Within MACE-MPA-0+D3(BJ) (machine-learned potential), monoclinic Sr₃Ba₃Te₂Se₄ (C2, #5) is found to have an enthalpy of formation of -2.0 eV atom⁻¹.
tetragonal Ga₂AuCuTa₈ (P422, #89) (m/n superlattice, m = 1, n = 1) was studied in DFT (PBEsol), where its enthalpy of formation equals -0.1 eV atom⁻¹.
Within rev-vdW-DF2, cubic AgTi (Pm-3m, #221) is found to have an enthalpy of formation of 0.1 eV atom⁻¹. When AgTi (P4/nmm) is measured, the formation enthalpy is -3.199 kJ/mol (powder, direct synthesis calorimetry).
Ba2SrMoO6 (Fm-3m) was studied in DFT (PBEsol), where its enthalpy of formation equals -2.7 eV atom⁻¹.
Within r2SCAN meta-GGA, CdNiOS (P4/nmm) is found to have an enthalpy of formation of -0.7 eV atom⁻¹.
tetragonal MgCaSi₂P₄ (I-4, #82) was studied in r2SCAN meta-GGA, where its enthalpy of formation equals -0.6 eV atom⁻¹.
Within r2SCAN meta-GGA, tetragonal ScSm₂Si₂ (P4/mbm, #127) is found to have an enthalpy of formation of -0.8 eV atom⁻¹.
Within r2SCAN meta-GGA, trigonal IrAlYO₆ (P-31c, #163) is found to have an enthalpy of formation of -2.3 eV atom⁻¹.
Within r2SCAN meta-GGA, orthorhombic ZnRuNiHf (Pmmm, #47) is found to have an enthalpy of formation of -0.5 eV atom⁻¹.
Within r2SCAN meta-GGA, cubic NpBiTl₂O₆ (Fm-3m, #225) is found to have an enthalpy of formation of -1.8 eV atom⁻¹.
monoclinic RhSr₂Se₃F (Pc, #7) was studied in r2SCAN meta-GGA, where its enthalpy of formation equals -2.0 eV atom⁻¹.
KTiTaO5 (Pnma) was studied in r2SCAN meta-GGA, where its enthalpy of formation equals -3.1 eV atom⁻¹.